La2CuInS5 [Cmc21] was studied in r2SCAN, where its bulk modulus K equals 84 GPa.

spinel GeSi₂N₄ was studied in r2SCAN, where its bulk modulus K equals 293 GPa.

intermetallic NbIr₂Al₃ [P4/mmm, #123] (at the lattice parameters of NbNi₂Al₃) was studied in r2SCAN, where its bulk modulus K equals 293 GPa.

scheelite-type barium tungstate [I4₁/a, #88] was studied in r2SCAN, where its bulk modulus K equals 63 GPa. In the lab, it shows a bulk modulus of 57 GPa (scheelite, powder x-ray diffraction under pressure).

Within r²SCAN+rVV10, SnSb₄Se₄ [P-3m1, #164] is found to have a bulk modulus K of 36 GPa.

V₄O₉ (vanadium oxide) [Pnma, #62] was studied in r2SCAN, where its bulk modulus K equals 119 GPa.

Within PET-OMat-S (machine-learned potential), intermetallic Ru₄Fe₂NiAl₇ [C2/m, #12] is found to have a bulk modulus K of 179 GPa.

maricite-type AgMnVO₄ was studied in r²SCAN+U, where its bulk modulus K equals 104 GPa.

intermetallic Au₂Ga [P2₁/m, #11] was studied in r2SCAN, where its bulk modulus K equals 107 GPa.

SrY₂F₈ (strontium yttrium fluoride) [P4/mmm, #123] was studied in SevenNet-l3i5 (machine-learned potential), where its bulk modulus K equals 69 GPa.

Within r2SCAN, Ti3Sn [Pm-3m] is found to have a bulk modulus K of 109 GPa.

intermetallic TaFeNi₂ [Amm2, #38] was studied in EAM (force field), where its bulk modulus K equals 208 GPa.